alpha-InCuSe2 by PBE0 -> K0 58 GPa [measured: bulk modulus = 72 GPa (X-ray diffraction in a diamond anvil cell)]
Au3BaGe (I4mm) by GGA-PBEsol -> enthalpy of formation -0.5 eV per atom
monoclinic ZrO2, Y_Zr-Ga_Zr by HSE06 hybrid DFT -> pairing energy (Fermi energy at mid-gap, isolated defects minus complex) 0.03 eV, pairing energy (Fermi energy at the conduction band edge, isolated defects minus complex) 0.03 eV
InPd9Mn2 (P4/mmm) by r2SCAN meta-GGA -> Mn-3d N(EF) per eV per Mn atom 0.20, Pd-4d N(EF) per eV per Pd atom 0.75, In-5s N(EF) per eV per In atom 0.14, In-5p N(EF) per eV per In atom 0.19
CrInTeO6 (P-31c) by r2SCAN+U -> avg. on-site spring constant k of In 209 N/m, avg. on-site spring constant k of Cr 413 N/m, avg. on-site spring constant k of Te 737 N/m, avg. on-site spring constant k of O 248 N/m
PuCa2Rb3O6 (C2/m) by r2SCAN+U -> energy above hull (E_hull) 0.0 meV atom⁻¹, density ρ 5.47 g/cc
Sr2YCu2AlO7 (Ima2) by r2SCAN shifted to the HSE06 gap -> refractive index extrapolated to infinite wavelength 2.08, clamped-ion dielectric permittivity ε(∞) 4.32, index of refraction at 589 nm 2.20, Δn(λ → ∞) 0.357, optical birefringence at 589 nm 0.487, Abbe number 9.8
I8BrCl3 (P1) by r2SCAN+D3(BJ) -> length of lattice vector a 7.223 Å, lattice parameter b 7.298 Å, c 9.599 Å, density ρ 4.107 g/cc, mean nearest-neighbor separation 2.659 Å, shortest bond length from I to its first coordination sphere 2.403 Å
Sc7Ru2Se2 (Imm2) by r2SCAN meta-GGA -> n(Sc 3d) per atom summed over filled states 1.8, normalized first moment of the occupied Sc 3d projected density of states about EF -1.73 eV, n(Ru 4d) per atom summed over filled states 7.6, normalized first moment of the occupied Ru 4d projected density of states about EF -2.15 eV, n(Se 4p) per atom summed over filled states 4.8, normalized first moment of the occupied Se 4p projected density of states about EF -4.69 eV
Ta2CaBa3O9 (P-3m1), conduction-band electrons by r2SCAN+SOC -> maximum PF/τ at 300 K 16 ×10¹⁰ W/(m K² s), maximum PF/τ at 600 K 44 ×10¹⁰ W/(m K² s), maximum PF/τ at 900 K 66 ×10¹⁰ W/(m K² s)
ordered Ga0.5Al0.5P0.5As0.5 (P3m1), As_Al (q = 0), 36-atom cell by GGA-PBEsol -> theoretical widest gap in the density of states around EF 0.428 eV, theoretical HOMO-LUMO gap 0.428 eV
MoCrLaCaO6 (Pc) by r2SCAN+U and HSE06 (remark: signs depend on the cell's orientation) -> piezoelectric constant d31 -0.3 pC/N, piezoelectric constant d32 -0.1 pC/N, piezoelectric constant d33 0.2 pC/N, piezoelectric constant d35 0.5 pC/N